Calculated properties

When PbTiS3 (P4mm) is calculated with r2SCAN meta-GGA, the cell volume per atom is 24.5 Å3/atom.
When YFeSnH (P4/nmm) is calculated with r2SCAN meta-GGA, the ρ_calc is 6.62 g/cm3, the energy relative to competing phases is 99 meV/atom, the atomization energy per atom is 4.04 eV atom⁻¹ and the density of states at the Fermi level is 0.37 per eV per atom.
We ran r²SCAN+rVV10 on HgO (C2/c) and found that its static εr is 10.9. Experiment gives HgO (Pnma) a static permittivity of 9.4 (298 K, yellow form, at 100 kHz).
When ScBN2 (Pmmn) (using the AlBN2 cell parameters) is calculated with rev-vdW-DF2, the electron effective mass is 0.65 mₑ.
We ran DFT-LDA on CaMgFeH6 (F-43m) and found that its lowest optical phonon frequency at Γ (imaginary shown as negative) is 189.5 cm^-1, its mean electronic dielectric constant ε∞ is 5.575, its direction-averaged n(0) is 2.361 and its birefringence Δn (ne − no) is 0.000.
We ran DFT (PBEsol) on TiPdSi2 (P21/m) (at 3 GPa) and found that its electronic DOS in a window of about ±0.2 eV centered on the Fermi energy is 0.327 states/eV per atom.
When Tl2CdInTe5 (Imm2) is calculated with r²SCAN+rVV10, the solar-weighted absorptance of a planar surface is 59 %, the plasmonic figure of merit −ε′/ε″ at 633 nm is 0.00 and the R at 633 nm is 26 %.
We ran r²SCAN+rVV10 on Na3YBr6 (R-3) and found that its ρ_calc is 3.50 g/cm3, its energy relative to competing phases is 17 meV/atom and its atomization energy per atom is 3.58 eV atom⁻¹.
We ran HSE06 hybrid DFT on MgNiO2 (P4/mmm) and found that its calculated VBM–CBM gap is 4.74 eV.
When cubic Na2S (at 4 GPa) is calculated with DFT (PBEsol), the cell parameter a is 6.268 angstrom, the ρ_calc is 2.105 g/cm3, the mean nearest-neighbour distance is 2.714 angstrom, the minimum first-shell coordination distance d_min of S is 2.714 angstrom, the maximum distance from S to its first-shell neighbors is 2.714 angstrom and the volume strain εV is -10.03 %. As measured, Na2S (Fm-3m) at ambient pressure has a density of 1.86 g/cm³ (298 K). As measured, Na2S (antifluorite, Fm-3m) at ambient pressure has a = 6.539 Å.
When Cs2PtI6 (Fm-3m) (+1.6% (111) biaxial strain) is calculated with DFT-LDA, the calculated VBM–CBM gap is 0.00 eV. Measurements on unstrained Cs2PtI6 (Fm-3m) find a band gap of 1.3 eV (powder, experimental gap).
We ran r2SCAN meta-GGA on orthorhombic MnP (Pnma) and found that its net magnetization is 0.00 μB/atom. Experiment gives it a saturation moment per atom of 0.65 μB (single crystal, 0 K).
When wolframite InTaO4 is calculated with PET-OMAD-S (machine-learned potential) (remark: without LO-TO splitting), the top zone-centre optical mode is 796 cm^-1. Measurements on it find a highest zone-centre phonon of 829 cm⁻¹ (powder, Raman scattering).
We ran PBEsol+DMFT at 600 K, paramagnetic on Mn4B6O13 (I-43m) (double counting: following, kelvin: 600) and found that its paramagnetic bandgap Eg calculated with DMFT is 4.6 eV, its max. long-lived local moment mz (DMFT, PM phase) is 4.8 μ_B and its maximum DMFT instantaneous local moment √⟨m_z²⟩ is 4.86 μ_B.
When CeRuSi (P4/nmm) is calculated with r2SCAN meta-GGA, the ρ_calc is 7.31 g/cm3, the energy relative to competing phases is 9 meV/atom, the atomization energy per atom is 5.81 eV atom⁻¹ and the density of states at the Fermi level is 1.00 per eV per atom.
We ran DFT (PBE) on LaNi2 (P6/mmm) and found that its ρ_calc is 7.31 g/cm3, its energy relative to competing phases is 19 meV/atom, its atomization energy per atom is 4.90 eV atom⁻¹ and its density of states at the Fermi level is 1.30 per eV per atom.